Calculated properties

GGA-PBE run on rock-salt SrS (Fm-3m) finished: isotropically averaged linear thermal expansion coefficient (TEC) at 300 K = 14.51 10⁻⁶/K, mean Gruneisen parameter ⟨γ⟩ (300 K) = 1.497, isobaric heat capacity at 300 K = 48.40 J/(mol K), standard entropy at 298.15 K = 69.86 J/(mol K); vs measured: linear thermal expansion coefficient 14 10⁻⁶/K (rock salt, 298 K), heat capacity 11.64 cal/(mol K) (293 K), standard entropy 16.3 cal/(mol K) (298.15 K, low-temperature calorimetry)
GGA-PBEsol run on otavite (CdCO3) (R-3c) finished: isotropically averaged linear thermal expansion coefficient (TEC) at 300 K = 8.313 10⁻⁶/K, mean Gruneisen parameter ⟨γ⟩ (300 K) = 1.018, isobaric heat capacity at 300 K = 81.80 J/(mol K), standard entropy at 298.15 K = 98.80 J/(mol K); vs measured: linear thermal expansion coefficient -5.6 10⁻⁶/K (otavite, along a, 293 to 593 K), heat capacity 82 J/(mol K) (298 K), standard entropy 25.2 cal/(mol K) (298 K)
PET-OMAD-S (machine-learned potential) run on ZrScRu2 intermetallic (P4/mmm) finished: isotropically averaged linear thermal expansion coefficient (TEC) at 300 K = 8.072 10⁻⁶/K, mean Gruneisen parameter ⟨γ⟩ (300 K) = 1.659, isobaric heat capacity at 300 K = 94.36 J/(mol K), standard entropy at 298.15 K = 121.64 J/(mol K)
GGA-PBEsol run on InP (indium(III) phosphide), at 4 GPa finished: isotropically averaged linear thermal expansion coefficient (TEC) at 300 K = 1.965 10⁻⁶/K, mean Gruneisen parameter ⟨γ⟩ (300 K) = 0.325, isobaric heat capacity at 300 K = 44.62 J/(mol K), standard entropy at 298.15 K = 63.50 J/(mol K); vs measured: InP (F-43m) at ambient pressure: Grüneisen parameter 0.6 (high-temperature value, thermal expansion), standard entropy 59.8 J/(mol K) (298.15 K, evaluated compilation); InP (cubic, F-43m) at ambient pressure: heat capacity 45.44 J/(mol K); InP (zinc blende, F-43m) at ambient pressure: linear thermal expansion coefficient 4.55 10⁻⁶/K (300 K)
GGA-PBEsol run on KBa (Pm-3m) finished: isotropically averaged linear thermal expansion coefficient (TEC) at 300 K = 33.12 10⁻⁶/K, mean Gruneisen parameter ⟨γ⟩ (300 K) = 1.014, isobaric heat capacity at 300 K = 53.12 J/(mol K), standard entropy at 298.15 K = 123.96 J/(mol K)
GGA-PBEsol run on Al4PN3 (P-43m) finished: isotropically averaged linear thermal expansion coefficient (TEC) at 300 K = 4.215 10⁻⁶/K, mean Gruneisen parameter ⟨γ⟩ (300 K) = 0.851, isobaric heat capacity at 300 K = 140.72 J/(mol K), standard entropy at 298.15 K = 110.24 J/(mol K)
LDA run on B2 nickel monoaluminide (NiAl) finished: isotropically averaged linear thermal expansion coefficient (TEC) at 300 K = 11.48 10⁻⁶/K, mean Gruneisen parameter ⟨γ⟩ (300 K) = 1.958, isobaric heat capacity at 300 K = 45.68 J/(mol K), standard entropy at 298.15 K = 50.58 J/(mol K); vs measured: linear thermal expansion coefficient 15.1 10⁻⁶/K (B2 (CsCl type)), heat capacity 10.984 cal/(mol K) (298 K), standard entropy 54.1 J/(mol K) (cubic, 298 K)
PET-OMAD-S (machine-learned potential) run on NaH (sodium hydride) (Fm-3m) (remark: doubtful) finished: isotropically averaged linear thermal expansion coefficient (TEC) at 300 K = 46.16 10⁻⁶/K, mean Gruneisen parameter ⟨γ⟩ (300 K) = 1.458, isobaric heat capacity at 300 K = 36.68 J/(mol K), standard entropy at 298.15 K = 39.26 J/(mol K); vs measured: linear thermal expansion coefficient 64 10⁻⁶/K (300 to 673 K), heat capacity 36.39 J/(mol K) (298 K), standard entropy 40 J/(mol K) (298.15 K, evaluated compilation)
GGA-PBEsol run on CaO (calcia) finished: isotropically averaged linear thermal expansion coefficient (TEC) at 300 K = 11.82 10⁻⁶/K, mean Gruneisen parameter ⟨γ⟩ (300 K) = 1.599, isobaric heat capacity at 300 K = 42.88 J/(mol K), standard entropy at 298.15 K = 40.22 J/(mol K); vs measured: linear thermal expansion coefficient 13.8 10⁻⁶/K (cubic, 293 to 1273 K), Grüneisen parameter 1.19, heat capacity 43.2 J/(mol K) (298 K), standard entropy 9.5 cal/(mol K) (298 K, heat capacity measurements)
GGA-PBEsol run on chalcopyrite lithium gallium telluride (LiGaTe2) finished: isotropically averaged linear thermal expansion coefficient (TEC) at 300 K = 9.252 10⁻⁶/K, mean Gruneisen parameter ⟨γ⟩ (300 K) = 0.620, isobaric heat capacity at 300 K = 93.48 J/(mol K), standard entropy at 298.15 K = 154.04 J/(mol K); vs measured: linear thermal expansion coefficient 9.8 10⁻⁶/K (chalcopyrite, 303 to 563 K, variable-temperature powder XRD)
GGA-PBEsol run on K4I3Br (Pm-3m) finished: isotropically averaged linear thermal expansion coefficient (TEC) at 300 K = 44.87 10⁻⁶/K, mean Gruneisen parameter ⟨γ⟩ (300 K) = 1.739, isobaric heat capacity at 300 K = 210.80 J/(mol K), standard entropy at 298.15 K = 424.08 J/(mol K)
GGA-PBEsol run on Mg2AgRh intermetallic (Fm-3m) finished: isotropically averaged linear thermal expansion coefficient (TEC) at 300 K = 15.31 10⁻⁶/K, mean Gruneisen parameter ⟨γ⟩ (300 K) = 1.866, isobaric heat capacity at 300 K = 95.96 J/(mol K), standard entropy at 298.15 K = 130.80 J/(mol K)